Computed values

1. La2Mg2Co (P4/mmm): DFT (r2SCAN) spin polarization at the Fermi level 22 %
2. barium tetraphosphate (P-1), (10-1) surface plane, top layer Ba, then Ba and O: DFT (r2SCAN) position of filled surface states above the valence band edge 0.30 eV, mean in-plane tensile surface stress 0.1 N/m
3. zinc pyrovanadate (P-1), (001) surface plane, top layer O, then O and Zn: DFT (r2SCAN) mean in-plane tensile surface stress 1.4 N/m
4. Sc2WC2 (C2/c): DFT (r2SCAN) elastic stiffness constant C46 16.1 GPa
5. Sr4PdGa3 (Pmm2): DFT (r2SCAN) average QTAIM atomic volume of Sr 23.3 Å^3, average QTAIM atomic volume of Pd 37.8 Å^3, average QTAIM atomic volume of Ga 37.2 Å^3
6. potassium formate (Cmcm): DFT (r2SCAN) ΔEf -1.38 eV/atom; vs experiment: formation enthalpy -679.7 kJ/mol (298.15 K, critically evaluated thermochemical data)
7. Ta4MoCr (P4/mmm), (110) surface plane, 6.7 Å thick film: HSE03 WF 4.76 eV
8. CH5N7O3 (C2/c): r²SCAN+rVV10 principal component of the electric field gradient at the carbon site 1.29 ×10²¹ V/m², asymmetry parameter of the electric field gradient at C 0.73
9. TiFeRuIr (F-43m): DFT (r2SCAN) compression modulus 242 GPa
10. Ga3I2Br (Cmcm): r²SCAN+rVV10 energy above the ground-state hull 40 meV/atom, E_coh 2.67 eV/atom, ρ 4.80 g/cm3, formation energy with SOC -0.412 eV/atom
11. Ba3Mg2 (P4/mmm): MACE-MPA-0 (machine-learned potential) volume per atom 45.0 A^3/atom
12. In3Ga2Al2P7 (R3m): DFT (r2SCAN) minimum optical phonon frequency ω_min at the Γ point (imaginary modes negative) 38.28 cm^-1
13. CaRhIn (Pnma), (112) surface plane: DFT (r2SCAN) WF 3.59 eV
14. Sr2PtCuN (P4/mmm): DFT (r2SCAN) ΔEf -0.61 eV/atom
15. 1T-platinum disulfide, at T = 600 K: r²SCAN+rVV10 κph 39 W/(m·K), κ_lat without phonon-isotope scattering 39 W/(m·K), phonon thermal conductivity for a grain size of 100 nm 20 W/(m·K), lattice heat diffusivity 18 mm²/s, CV 2.14 MJ/(m³ K), specific-heat-weighted anharmonic phonon linewidth in percent of frequency 0.69
16. Rb2ZnSnCl6 (P1): r²SCAN with spin–orbit coupling spin-splitting energy ΔE (VB) 0.00 meV, linear-in-k valence-band spin-splitting parameter 0.05 eV Å, conduction-band spin splitting 7 meV, conduction-band spin-splitting coefficient α 0.09 eV Å
17. cubic strontium stannate (Pm-3m): DFT (r2SCAN) (remark: the crystal is unstable) energy required to liberate one O2 molecule 5.97 eV per molecule
18. Pd5GaAl2 (Pbam): DFT (r2SCAN) principal component of the electric field gradient at the gallium site 5.12 ×10²¹ V/m², asymmetry parameter of the electric field gradient at Ga 0.69, magnitude of e²qQ/h at the Ga site 21.2 MHz, Ga NQR frequency ν_NQR (highest line) 11.4 MHz, principal component of the electric field gradient at the aluminum site 1.17 ×10²¹ V/m², asymmetry parameter of the electric field gradient at Al 0.05
19. LaFe2Si2 (I4/mmm): DFT (PBEsol) shear modulus 77 GPa, modulus of elasticity 192 GPa
20. Ca2Cu3Ge (P6_3/mmc): DFT (r2SCAN) ħω_p 3.57 eV, root-mean-square Fermi velocity 4.42 ×10⁵ m/s, product of resistivity and mean free path 18.9 ×10⁻¹⁶ Ω m², smallest intraband plasma frequency 3.47 eV, largest principal plasma frequency 3.76 eV, ρ × λ (best axis) 15.4 ×10⁻¹⁶ Ω m²
21. Sc5RhIr4 (P4/mmm): DFT (r2SCAN) elastic stiffness constant C11 266 GPa, elastic stiffness constant C12 124 GPa, elastic stiffness constant C13 133 GPa, elastic stiffness constant C33 257 GPa, elastic stiffness constant C44 82.0 GPa, elastic stiffness constant C66 83.2 GPa
22. ZnIn2SnP4 (I-42m): DFT (r2SCAN) (remark: without LO-TO splitting) highest-frequency Γ mode without LO–TO splitting 354 cm^-1
23. MnNiSb4 (P2/m): DFT (r2SCAN) volume per atom 22.6 A^3/atom
24. Cu2Ta4O11 (C2/c): DFT (PBEsol) compression modulus 198 GPa
25. amorphous P0.8In0.2O2.3 on GaN: r²SCAN with hybrid band edges (remark: a learned potential made the glass; this method failed a lab check: barrier for electrons) conduction band lineup (P0.8In0.2O2.3 measured from GaN) 3.45 eV
26. Bi2Pd3RhO8 (P-1): DFT (r2SCAN) reflectivity at 450 nm 29 %, reflectivity at 550 nm 28 %, reflectivity at 633 nm 28 %, reflectivity at 650 nm 28 %
27. Sc3MgO (Cm): DFT (r2SCAN) elastic stiffness constant C11 140 GPa, elastic stiffness constant C12 30.6 GPa, elastic stiffness constant C13 41.3 GPa, elastic stiffness constant C22 136 GPa, elastic stiffness constant C23 51.3 GPa, elastic stiffness constant C33 144 GPa
28. SrSnTc2O6 (R3): hybrid DFT (HSE06) computed band-gap energy 2.30 eV
29. MgY2HfO6 (R-3): optB86b-vdW (remark: doubtful: it includes the strain energy of another functional's geometry) ΔEf -3.58 eV/atom
30. KSi2P3 (C2/c), (110) surface plane, top layer 2 P, then 2 Si, from the bulk band edges: DFT (r2SCAN) valence band maximum below the vacuum level 4.83 eV
31. sulfur dioxide (Pmc2_1): PET-OMat-S+D3(BJ) (machine-learned potential) minimum optical phonon frequency ω_min at the Γ point (imaginary modes negative) -73.59 cm^-1
32. NdO(NO3) (Pcca): r²SCAN+rVV10 shifted to the HSE06 gap zero-frequency electronic refractive index 1.87, electronic part of the relative permittivity (εel) 3.50, index of refraction at 589 nm 1.91, optical birefringence (λ → ∞) 0.126, double refraction for 589 nm light 0.140, Abbe number (νd) 35